{"formula": "Lu4Zn5Ge6 (Cmc21, 60 atoms per cell)", "source": "lab-measured", "conventional cell volume": "1155 Å³, or 19.25 Å³ per atom"}
{"formula": "FeV2O4 (H1_1 (spinel type), Fd-3m, Z = 8, diffraction)", "source": "lab-measured", "conventional cell volume": "612 Å³, or 10.93 Å³ per atom"}
{"formula": "K3SnHF8 (C2/c, Z = 4, diffraction)", "source": "lab-measured", "conventional cell volume": "840.6 Å³, or 16.17 Å³ per atom"}
{"formula": "LaInO3 (Pnma, 20 atoms per cell, 295 K, diffraction)", "source": "lab-measured", "conventional cell volume": "279.3 Å³, or 13.97 Å³ per atom"}
{"formula": "Sb2Te3 (R-3m, hexagonal axes, 15 atoms per cell, single crystal, approximate, hexagonal cell)", "source": "lab-measured", "conventional cell volume": "480 Å³, or 32.00 Å³ per atom"}
{"formula": "V (Im-3m, 2 atoms per cell, diffraction)", "source": "lab-measured", "conventional cell volume": "27.55 Å³, or 13.78 Å³ per atom"}
{"formula": "Sb2Te (P-3m1, 9 atoms per cell)", "source": "lab-measured", "conventional cell volume": "275 Å³, or 30.56 Å³ per atom"}
{"formula": "Np(BH4)4 (P42/nmc, Z = 2, single crystal, 130 K, single-crystal X-ray diffraction)", "source": "lab-measured", "conventional cell volume": "440.8 Å³, or 10.49 Å³ per atom"}
{"formula": "Cr3Si (A15, Pm-3n, Z = 2, X-ray diffraction)", "source": "lab-measured", "conventional cell volume": "95.07 Å³, or 11.88 Å³ per atom"}
{"formula": "GdNi (Cmcm, Z = 4, diffraction)", "source": "lab-measured", "conventional cell volume": "165.3 Å³, or 20.66 Å³ per atom"}
{"formula": "InN (cubic, F-43m, Z = 4, 300 K)", "source": "lab-measured", "conventional cell volume": "123.5 Å³, or 15.44 Å³ per atom"}
{"formula": "VF2 (rutile, P42/mnm, 6 atoms per cell)", "source": "lab-measured", "conventional cell volume": "74.63 Å³, or 12.44 Å³ per atom"}
{"formula": "Cr (Im-3m, 2 atoms per cell, annealed, X-ray diffraction)", "source": "lab-measured", "conventional cell volume": "24.01 Å³, or 12.01 Å³ per atom"}
{"formula": "BH6CN (P21/c, Z = 4, 100 K, diffraction)", "source": "lab-measured", "conventional cell volume": "271.7 Å³, or 7.55 Å³ per atom"}
{"formula": "NdGeBO5 (P21/c, 32 atoms per cell, diffraction)", "source": "lab-measured", "conventional cell volume": "379.3 Å³, or 11.85 Å³ per atom"}
{"formula": "Cr3P (I-4, 32 atoms per cell, powder X-ray diffraction)", "source": "lab-measured", "conventional cell volume": "384.5 Å³, or 12.02 Å³ per atom"}
{"formula": "NdH3C3O6 (R3m, hexagonal axes, 39 atoms per cell, 296 K, diffraction)", "source": "lab-measured", "conventional cell volume": "394.8 Å³, or 10.12 Å³ per atom"}
{"formula": "HoRh2 (C15 Cu2Mg type, Fd-3m, 24 atoms per cell)", "source": "lab-measured", "conventional cell volume": "409.5 Å³, or 17.06 Å³ per atom"}
{"formula": "K2SeS2O6 (P21/c, 44 atoms per cell, diffraction)", "source": "lab-measured", "conventional cell volume": "809.8 Å³, or 18.40 Å³ per atom"}
{"formula": "Pr2Sn2O7 (cubic pyrochlore, Fd-3m, 88 atoms per cell, 300 K, powder XRD)", "source": "lab-measured", "conventional cell volume": "1193 Å³, or 13.56 Å³ per atom"}
{"formula": "ThOSe (PbFCl type, P4/nmm, 6 atoms per cell, X-ray diffraction)", "source": "lab-measured", "conventional cell volume": "114.4 Å³, or 19.07 Å³ per atom"}
{"formula": "Li2SnSe3 (Cc, Z = 4, 173 K, diffraction)", "source": "lab-measured", "conventional cell volume": "601.8 Å³, or 25.08 Å³ per atom"}
{"formula": "FeS2 (Pa-3, Z = 4, diffraction)", "source": "lab-measured", "conventional cell volume": "159 Å³, or 13.25 Å³ per atom"}
{"formula": "Fe2O3 (rhombohedral, R-3c, hexagonal axes, 30 atoms per cell)", "source": "lab-measured", "conventional cell volume": "301.6 Å³, or 10.05 Å³ per atom"}
{"formula": "Ca3Ir4Ge4 (I-43m, 22 atoms per cell, diffraction)", "source": "lab-measured", "conventional cell volume": "435.9 Å³, or 19.82 Å³ per atom"}
{"formula": "Li4TeO5 (P-1, 20 atoms per cell, diffraction)", "source": "lab-measured", "conventional cell volume": "182.3 Å³, or 9.12 Å³ per atom"}
{"formula": "LuSi2Ru2 (I4/mmm, 10 atoms per cell, diffraction)", "source": "lab-measured", "conventional cell volume": "160.6 Å³, or 16.06 Å³ per atom"}
{"formula": "YSe (NaCl type, Fm-3m, 8 atoms per cell, 298 K)", "source": "lab-measured", "conventional cell volume": "186.3 Å³, or 23.28 Å³ per atom"}
{"formula": "NpP (NaCl type, Fm-3m, 8 atoms per cell)", "source": "lab-measured", "conventional cell volume": "177 Å³, or 22.13 Å³ per atom"}
{"formula": "Lu2Mn2O7 (Fd-3m, Z = 8)", "source": "lab-measured", "conventional cell volume": "948.9 Å³, or 10.78 Å³ per atom"}
{"formula": "Si2H3C2Cl5 (P-1, Z = 2, 293 K, diffraction)", "source": "lab-measured", "conventional cell volume": "454.6 Å³, or 18.94 Å³ per atom"}
{"formula": "Sn2Pt (Fm-3m, 12 atoms per cell)", "source": "lab-measured", "conventional cell volume": "266.2 Å³, or 22.19 Å³ per atom"}